Computed values

* C10H16ClNO in P2_1, monoclinic: HSE06 calculated E_g 5.17 eV
* BaZrN2 in P4/nmm, tetragonal: HSE06 calculated E_g 2.10 eV [measured: band gap 1.97 eV (polycrystal, optical absorption edge)]
* FeCo2Ni2 in R3m, rhombohedral, +1.5% biaxial strain in the (0001) plane: HSEsol calculated E_g 0.00 eV
* orthorhombic perovskite ScAlO3: vdW-DF2 calculated E_g 4.49 eV
* TiRuRh2 in P4/mmm, tetragonal, on the lattice of TiRuNi2: OFR2 calculated E_g 0.00 eV
* Cs2NaMnH6 in P-3m1, trigonal, +3% biaxial strain in the (0001) plane, other dimensions held: PBEsol+DMFT calculated E_g 0.82 eV
* KTaMoO6 in P3, trigonal: r²SCAN calculated E_g 3.60 eV
* AgSc6S4 in Cmcm, orthorhombic: HSE06 calculated E_g 0.00 eV
* CaAgFeF6 in P4_2nm, tetragonal: r2SCAN+U calculated E_g 2.02 eV
* hexagonal LiO in P63/mmc, -1.5% uniaxial strain along [11-20], other dimensions held: DD-RSH-CAM calculated E_g 6.97 eV [measured: unstrained LiO (P63/mmc): optical gap 3.0 eV (powder, 295 K, UV/Vis diffuse reflectance)]
* CoSn2 in I4/mcm, +1.6% biaxial strain in the (100) plane, other dimensions held: WC calculated E_g 0.00 eV
* V2TiMoSi4 in Pm, monoclinic: PBEsol calculated E_g 0.00 eV
* Ba2ScSb2 in Ibam, orthorhombic: r2SCAN+rVV10 calculated E_g 0.00 eV
* Ge2SeS2 in Cc, monoclinic: HSE06 calculated E_g 2.20 eV
* Mg3S2Se in Immm: PBE0-1/3 calculated E_g 4.51 eV
* NbTe4 in P4/mcc, tetragonal, -1.5% biaxial strain in the (100) plane: BLYP calculated E_g 0.00 eV [measured: unstrained NbTe4 (P4/mcc): band gap 0 eV (metallic, no gap)]
* Sc4GaN5 in Immm, orthorhombic: HSE06 calculated E_g 1.46 eV
* KFeSe2 in C2/c, monoclinic: r2SCAN+rVV10 calculated E_g 1.02 eV
* TlLaO in P4/nmm: HSE06 calculated E_g 0.00 eV
* Y3Ni2Rh7 in R-3m, rhombohedral: r²SCAN calculated E_g 0.00 eV
* A15 V3Sn in Pm-3n: revPBE calculated E_g 0.00 eV [measured: band gap 0 eV (a metal, no gap)]
* SrMn(PO4)2 in P-3, trigonal: HSE06 calculated E_g 3.49 eV
* AgPO2F2 in C2/c, monoclinic: HSE06 calculated E_g 3.58 eV
* Fr3Bi(110) surface in Fm-3m, cubic, 6.6 Å film: r²SCAN (remark: doubtful: the gap is so narrow that the bands may be crossed or inverted) calculated E_g 0.10 eV
* Li2SrNpSe4 in P2/m, monoclinic: HSE06 calculated E_g 1.81 eV
* AlBNP in P3m1, at 15 GPa: HSE06 calculated E_g 1.87 eV
* CuInSn4 in C2/c, monoclinic: r²SCAN calculated E_g 0.00 eV
* Ru5Rh in C2/m, monoclinic: HSE06 calculated E_g 0.00 eV
* CsRb2Pb2Br7 in C2/m: r2SCAN+rVV10 calculated E_g 2.32 eV
* Ge3Ga3Sb3SeS2 in P31m, +1% uniaxial strain along [11-20]: HSE06+D3(BJ) calculated E_g 0.67 eV
* AcPdI in R-3m, rhombohedral: HSE06 calculated E_g 0.57 eV
* K6Au4BrCl in I4/mmm, tetragonal: vdW-DF-C09 (remark: doubtful: the gap is so narrow that the bands may be crossed or inverted) calculated E_g 0.13 eV